Calculations on monoclinic AgSb4 in P2_1/c, monoclinic with HSE06 yield a bandgap calculated with spin–orbit coupling (SOC) of 0.00 eV.
Calculations on hexagonal YNi2Al3 in P6/mmm, hexagonal with r²SCAN yield an average Bader volume of Y of 15.4 Å3, an average Bader volume of Ni of 22.2 Å3 and an average Bader volume of Al of 11.4 Å3.
With mTASK, we obtain for cubic MgZnC in F-43m, cubic (1 + 1 superlattice) a theoretical Eg of 1.20 eV.
With r²SCAN, we obtain for orthorhombic BaGa2Ge2 in Cmcm, orthorhombic a CIELAB lightness L* of 79, an a* (CIELAB colour) of 2, a CIE 1976 b* coordinate of -2 and a C* value in CIELAB color space of 3.
With r²SCAN, we obtain for triclinic Nd2MoO4(SeO3)2 in P-1, triclinic an average volume per atom of 14.6 Å3/atom. As measured, Nd2MoO4(SeO3)2 (P-1) has a volume of 14.46 Å³/atom (293 K, diffraction).
Calculations on orthorhombic In3AsSe3 in Pmn2_1, orthorhombic (at 600 K) with r2SCAN+rVV10 yield a lattice component of thermal conductivity (κl) of 1.0 W m⁻¹ K⁻¹, a lattice thermal conductivity κ_pure of isotopically pure material of 1.0 W m⁻¹ K⁻¹, a lattice thermal conductivity of a polycrystal with 100 nm grains of 0.86 W m⁻¹ K⁻¹, a phonon thermal diffusivity of 0.72 mm²/s, a CV per unit volume of 1.40 MJ/(m³ K) and a heat-capacity-weighted anharmonic phonon linewidth as a percentage of frequency of 4.7.
Calculations on monoclinic ordered CdS0.75Te0.25 in Pm, monoclinic with CAM-B3LYP yield a theoretical Eg of 3.84 eV.
Calculations on p-type transport in hexagonal La3CuSiS7 in P6_3, hexagonal with r2SCAN with spin–orbit coupling yield a max. power factor/τ (T = 300 K) of 5.0 ×10¹⁰ W/(m K² s), a max. power factor/τ (T = 600 K) of 6.3 ×10¹⁰ W/(m K² s) and a max. power factor/τ (T = 900 K) of 7.9 ×10¹⁰ W/(m K² s).
Calculations on orthorhombic GdCoB4 in Pbam, orthorhombic with r²SCAN yield a density of states at the Fermi level of 0.054 per eV per atom.
With r2SCAN+rVV10 with HSE06 band edges, we obtain for Cmce KO(111) on P2/c ScNbO4(010) a valence band offset (film relative to the substrate) of 2.86 eV and a conduction band offset (film relative to the substrate) of 1.96 eV.
With PBEsol, we obtain for orthorhombic ordered Ba0.5Sr0.5PtGaSn2 in Amm2, orthorhombic a compression modulus of 70 GPa.
With r2SCAN shifted to the HSE06 gap, we obtain for CsPb2NpO6 in R3 a no(589 nm) of 2.30 and a c-axis refractive index at 589 nm of 2.18.
With r2SCAN shifted to the HSE06 gap, we obtain for triclinic CaLa4Cu6S10 in P-1, triclinic a theoretical absorption edge offset above Eg of 0.27 eV, a photon energy at which the direct absorption coefficient reaches 10 μm⁻¹ of 3.02 eV, a direct absorption coefficient at 589 nm of 0.00 per μm and a photovoltaic efficiency limit of a 0.5 μm film from direct optical transitions of 7.3 %.
Calculations on hexagonal Hf3Ru3GeSb2 in P-62m, hexagonal with r²SCAN yield an average volume per atom of 17.8 Å3/atom.
Calculations on CdMn2TiO6 in R3 with r2SCAN+U yield an effective density of states at the valence band edge at room temperature of 1.6e+20 cm⁻³, an E(VB) − E(VB−1) in the spin channel of the valence-band maximum of 0.34 eV and an absolute VBM↑–VBM↓ separation of 1.47 eV.
With r2SCAN+rVV10 with HSE06 band edges, we obtain for interstitial H in monoclinic GeP in C2/m (in the growth that favours it most) an E_form at the VBM (q = +1) of 0.99 eV and an E_form at the VBM (q = -1) of 2.55 eV.
With DD-PBE0, we obtain for trigonal ordered In0.5Ga0.5Se in P3m1, trigonal (at 1.5 GPa) a theoretical Eg of 1.20 eV.
Calculations on InGaPSb in Pmm2 with GW (G₀W₀@r2SCAN) yield a theoretical minimum vertical band gap of 0.579 eV.
With r²SCAN, we obtain for a substitutional germanium impurity at the arsenic site (site 4 of 4) in monoclinic ordered Ga2.5Al0.5NAs2 in Cm, monoclinic (1 in 12) an a-axis lattice constant of 16.11 Å, a unit-cell edge length b of 3.693 Å, a cell parameter along the c axis of 7.595 Å, a ⟨d⟩ from the doped site to its 4 NNs of 2.396 Å and a relative change in mean atomic volume of -0.073 %.
Calculations on orthorhombic CaLaSb4 in Cmmm, orthorhombic with r2SCAN+rVV10 yield an average Bader volume of Ca of 15.3 Å3, an average Bader volume of La of 25.0 Å3 and an average Bader volume of Sb of 39.0 Å3.
Calculations on tetragonal BaSiP2 in I-42d, tetragonal with r2SCAN+rVV10 and r2SCAN (remark: signs depend on the cell's orientation) yield an e14 coefficient of 0.16 C m⁻² and an e36 coefficient of 0.67 C m⁻².
Calculations on In0.375Al0.5Ga0.125P/InGaP (37.5% In) on GaAs0.5P0.5(001) with HSE06 with spin–orbit coupling yield a conduction band offset (second layer relative to the first layer) of 0.225 eV, a valence band offset (first layer relative to the second layer) of -0.273 eV, a theoretical band gap of the first layer of 2.150 eV and a theoretical band gap of the second layer of 2.102 eV.
Calculations on rhombohedral SrCo12B6 in R-3m, rhombohedral with r²SCAN yield a net magnetization of 0.54 μ_B/atom.
With rev-vdW-DF2, we obtain for trigonal ordered PtS1.5Te0.5 in P3m1, trigonal an average volume per atom of 20.2 Å3/atom.